DFT results

## ZrNi6Al [P4/mmm, no. 123]
r2SCAN results
volume: 11.9 Å³ per atom

## BaLa2In2S7 [Pbam, no. 55]
revPBE+D3 results
volume: 23.8 Å³ per atom

## Co2NiPt3 [P-3m1, no. 164]
r2SCAN results
volume: 13.4 Å³ per atom

## rock-salt InN [Fm-3m], at 1 GPa
vdW-DF-C09 results
volume: 12.8 Å³ per atom
lab value: InN (P63mc) at ambient pressure: volume = 15.39 Å³/atom (diffraction)

## TeAsCl [Cmc21, no. 36]
PET-MAD-S 1.6+D3(BJ) (machine-learned potential) results
volume: 26.8 Å³ per atom

## TiMnFeGe [F-43m]
r2SCAN results
volume: 13.7 Å³ per atom

## YBiO2Se [Cmcm, no. 63]
HSE06 results
volume: 17.9 Å³ per atom

## CsNa2Au3Br6 [C2/m, no. 12]
r²SCAN+SOC results
volume: 38.6 Å³ per atom